Calculations on Sr3GeO in Pm-3m, #221 (with the lattice vectors of Ca3GeO) with PBEsol yield a N(E) within ~0.2 eV of E_F of 0.041 states/eV per atom.

Calculations on CaMg3Rh in P2_1/m, #11 with r2SCAN yield a width of the energy range where the principal components of Re ε differ in sign of 0.00 eV and an average interband contribution to Im(ε) in the 800–2500 nm range of 41.

Calculations on Cs2GaF5 in P4/mmm, #123 with r2SCAN yield a ⟨V_Bader⟩(Cs) of 34.2 Å3, a ⟨V_Bader⟩(Ga) of 6.5 Å3 and a ⟨V_Bader⟩(F) of 15.2 Å3.

Calculations on In2AlSb3 in I-4m2 with r2SCAN+rVV10 yield a m*_DOS (electrons) of 0.050 mₑ, an electron effective density of states (Nc) at room temperature of 2.8e+17 per cm³, an energy separation to the next conduction band of 0.64 eV, a hole effective mass of 0.31 mₑ, a hole DOS mass m_dh of 0.71 mₑ and a valence band effective density of states N_v at room temperature of 1.5e+19 per cm³.

Calculations on ZnFeAlO4 in Imma, #74 with r2SCAN+U yield a first-order pressure coefficient of the electronic gap of -8.2 meV/GPa, a calculated bandgap volume deformation potential α_V of 1.62 eV, a calculated a_V (lowest direct gap) of 1.74 eV, a logarithmic volume derivative of the magnetic moment of 0.02 and a B of 196 GPa.

Calculations on Ir3Rh3Al8 in Pm, #6 with LDA yield a N(E) within ~0.4 eV of E_F of 0.407 states/eV per atom.

Calculations on CsSmSe2 in R-3m, #166 with r2SCAN+rVV10 yield a CBM effective mass of 0.48 mₑ.

Calculations on a random solid solution of La3Nb0.5Sb0.5O7 in Cmcm, #63 with HSE06 (remark: The cell didn't keep the structure that is given, since the atoms of one kind of site moved 0.12 Å together, so its values are those of a distorted form) yield a bandgap calculated with spin–orbit coupling (SOC) of 4.59 eV.

Calculations on ScZnAl2 in Ama2, #40 with r2SCAN yield an imaginary part of the dielectric constant due to interband transitions at 3 eV of 18 and an imaginary part of the dielectric constant due to interband transitions at 5 eV of 11.

Calculations on Sb4Te2Se in R-3m with r2SCAN+rVV10 yield an incompressibility of 33 GPa.

Calculations on TlIn2NpBr6 in R3, #146 with r2SCAN+U yield a V_zz at the Tl nucleus of 4.67 ×10²¹ V/m² and an EFG asymmetry parameter η at the Tl site of 0.00.

With r2SCAN, we obtain for Ti5Pd6Sn in Immm a V_zz at the Sn nucleus of 9.70 ×10²¹ V/m² and an EFG asymmetry parameter η at the Sn site of 0.21.

With HISS+SOC, we obtain for Cd2Zn2S3Se in Pm, #6 (with the lattice vectors of Mg2Zn2S3Se) a calculated band gap E_g of 3.00 eV.

Calculations on MgAl2Si6O16 in P1, #1 with r2SCAN yield a heat of formation of -3.00 eV atom⁻¹.

With HSE06, we obtain for CaZrBi2 in R-3m, #166 (+2.4% [1-100] uniaxial strain, lateral dimensions fixed) a N(E) within ~0.2 eV of E_F of 0.179 states/eV per atom, a ⟨v_F⟩ of 6.177 10⁵ m/s, an elastic strain energy of 4.469 meV atom⁻¹ and a uniaxial stress (tension positive) of 2.000 GPa.

With PBEsol, we obtain for NiRh5 in P-6m2, #187 a min. optical phonon freq. at Γ (imag. as negative) of 67.53 cm^-1.

With r2SCAN+rVV10, we obtain for ZnInAsTe in R3m, #160 an avg. on-site spring constant k of Zn of 90 N/m, an avg. on-site spring constant k of In of 128 N/m, an avg. on-site spring constant k of As of 159 N/m and an avg. on-site spring constant k of Te of 118 N/m.

With r2SCAN, we obtain for Sr2BiZrO6 in P21/c an average net Bader charge per Sr atom of 1.62 e, an average net Bader charge per Bi atom of 2.18 e, an average net Bader charge per Zr atom of 2.62 e and an average net Bader charge per O atom of -1.34 e.

With r2SCAN, we obtain for NiMnTe6 in R-3 a mean atomic volume of 25.6 A^3/atom.

With r2SCAN+rVV10, we obtain for SbAsSe4 in Cm, #8 a heat of formation of -0.14 eV atom⁻¹.

Calculations on holes in the valence band of Sr4PtTi3O12 in P4/m, #83 with HSE06 + spin-orbit coupling yield a max. power factor/τ (T = 300 K) of 7.6 ×10¹⁰ W/(m K² s), a max. power factor/τ (T = 600 K) of 12 ×10¹⁰ W/(m K² s) and a max. power factor/τ (T = 900 K) of 13 ×10¹⁰ W/(m K² s).

Calculations on Ag4HfTe4 in I-42m, #121 with r2SCAN+rVV10 shifted to the HSE06 gap yield a zero-frequency electronic refractive index of 2.81, an ion-clamped dielectric constant of 7.91, a real refractive index (589 nm) of 3.20, a Δn (long-wavelength limit) of 0.006, an optical birefringence at 589 nm of 0.021 and a direct absorption onset at α = 1 μm⁻¹ of 2.53 eV.

With r2SCAN, we obtain for Ca4MnTa3N8 in R-3m, #166 a Ca 3d contribution to N(E_F) in states per eV per Ca atom of 0.15, a Mn 3d contribution to N(E_F) in states per eV per Mn atom of 0.77, a Ta 5d contribution to N(E_F) in states per eV per Ta atom of 0.41 and a N 2p contribution to N(E_F) in states per eV per N atom of 0.15.

Calculations on W6MoSn in Pm-3, #200 with PET-MAD-S 1.6 (machine-learned potential) yield a min. optical phonon freq. at Γ (imag. as negative) of 89.14 cm^-1.

With r2SCAN, we obtain for Cs2W2O7 in P2_1/c, #14 a distance to the convex hull of 12 meV atom⁻¹, a cohesive energy of 5.76 eV atom⁻¹, a density of 6.60 g/cc and a formation energy per atom including spin-orbit coupling of -2.371 eV atom⁻¹.

Calculations on ZnAlSbTe in R3m, #160 with the study of doping limits (r2SCAN, against HSE06's band edges) yield a min(n-type doping limit below CBM, p-type doping limit above VBM) of 0.02 eV.

With HSE06 + spin-orbit coupling, we obtain for holes in the valence band of rutile PtO2 an absolute Seebeck coefficient S(T = 600 K) at doping level N = 1e+18 cm⁻³ of 614 μV/K, an absolute Seebeck coefficient S(T = 600 K) at doping level N = 1e+19 cm⁻³ of 423 μV/K, an absolute Seebeck coefficient S(T = 600 K) at doping level N = 1e+20 cm⁻³ of 234 μV/K and an absolute Seebeck coefficient S(T = 600 K) at doping level N = 1e+21 cm⁻³ of 117 μV/K.

With vdW-DF3-opt2, we obtain for Cs2NaBiCl6 in Fm-3m a mean atomic volume of 31.3 A^3/atom. As measured, Cs2NaBiCl6 (Fm-3m) has a volume of 31.87 Å³/atom (298 K, diffraction).

With r2SCAN, we obtain for the (110) surface of pyrochlore La2Hf2O7 in Fd-3m an E_surf of 1.42 J/m^2.

With r2SCAN+rVV10, we obtain for C12H17NO3S in P-1, #2 a heat of formation of -0.24 eV atom⁻¹.

Calculations on a vacancy on the Al sublattice (V_Al) in Ba2AlSbSe5 in Cmc2_1, #36 with HSE06 yield a (1-/3-) charge transition level above the VBM of 0.77 eV and a (1-/3-) charge transition level below the CBM of 1.15 eV.

Calculations on FrYbMnSe3 in Cmcm, #63 with r2SCAN+rVV10 yield a Drude plasma energy ħΩ_p of 1.12 eV, a r.m.s. Fermi speed of 1.54 ×10⁵ m/s, a ρ·λ of 78.8 ×10⁻¹⁶ Ω m², a ħω_p,min of 0.18 eV, an ω_p,max of 1.41 eV and a ρ × λ (best axis) of 46.3 ×10⁻¹⁶ Ω m².